LaMgPt₂Ga₂ (P3̄m1) was studied in r²SCAN, where its colour CIELAB (L*) equals 75, its colour CIELAB (a*) equals 6, its colour CIELAB (b*) equals 9 and its colour CIELAB (C*) equals 10. Within r²SCAN, In₂Ga₃As₅ (Imm2) is found to have a calculated smallest direct gap of 0.383 eV. As measured, Ga0.6In0.4As (alloy, F-43m) has a band gap of 0.9 eV (polycrystal, direct, n-type, extrapolated to 0 K, optical absorption). Within MACE-MPA-0 (machine-learned potential), MgPt₂Cd (I4/mmm) is found to have a bulk modulus of 131 GPa. A tin substitutional on phosphorus in MgIn₂P₂ (P6₃/mmc) (1 in 16) was studied in optB88-vdW, where its density of states within about 0.4 eV of the Fermi level equals 0.153 states/eV per atom. Ba2MgMoO6 (Fm-3m) was studied in HSE, where its calculated least direct gap equals 3.51 eV. Experiment gives Ba2MgMoO6 (Fm-3m) a band gap of 2.7 eV (powder, diffuse reflectance). Ir3Sn7 (Im-3m) was studied in GGA-PBEsol, where its shear modulus equals 72 GPa and its Young's modulus equals 181 GPa. Zr₃NiAu₂Al₃ (P6̄2m) was studied in r²SCAN, where its states at the Fermi level per eV per atom of its element (Zr 4d) equals 0.62, its states at the Fermi level per eV per atom of its element (Ni 3d) equals 0.16, its states at the Fermi level per eV per atom of its element (Au 5d) equals 0.087 and its states at the Fermi level per eV per atom of its element (Al 3p) equals 0.21. Within r²SCAN, Mg6InGa3 (P21/m) is found to have a nearest neighbours (Mg–Ga) of 2.85 Å and a nearest neighbours (Mg–In) of 3.07 Å. Ti12SnSb3 (Pmmm) was studied in r²SCAN, where its resistivity times mean free path along worst axis equals 20.7 ×10⁻¹⁶ Ω m² and its spin polarisation of current equals 30 %. MgHg₃Se₃Te (Pmm2) was studied in r²SCAN, where its lowest optical phonon at the zone centre (negative if imaginary) equals 10.45 cm⁻¹. K2AgI4 (P21/m) was studied in r²SCAN+rVV10, where its mean Bader basin volume (K) equals 22.2 Å³, its mean Bader basin volume (Ag) equals 23.3 Å³ and its mean Bader basin volume (I) equals 49.7 Å³. NbWMn₄ (F4̄3m) was studied in r²SCAN, where its plasma frequency equals 1.64 eV, its rms Fermi velocity equals 1.06 ×10⁵ m/s and its resistivity times mean free path equals 21.0 ×10⁻¹⁶ Ω m². Within r²SCAN, Y₃MgCu₂AgIn₂ (Amm2) is found to have an energy of formation of -0.4 eV/atom. SnGe₄O₉ (C2) was studied in r²SCAN (remark: signs depend on the cell's orientation), where its ions' part of the Pockels coefficient (r61) equals -13.1 pm/V, its ions' part of the Pockels coefficient (r63) equals -7.20 pm/V, its ions' part of the Pockels coefficient (r22) equals -5.57 pm/V, its ions' part of the Pockels coefficient (r41) equals -4.59 pm/V, its ions' part of the Pockels coefficient (r43) equals -3.95 pm/V and its ions' part of the Pockels coefficient (r12) equals -2.72 pm/V. Within r²SCAN+rVV10, FeAuTe4 (C2/m) is found to have a resistivity times mean free path along worst axis of 31.4 ×10⁻¹⁶ Ω m² and a spin polarisation of current of 44 %. Within r²SCAN+rVV10 with HSE06 band edges, 1T'-MoTe₂(001) on tetragonal HfO₂(101) (remark: this method failed a lab check: a barrier's change between two metals on one substrate) is found to have an electron barrier of 3.28 eV and a hole barrier of 3.02 eV.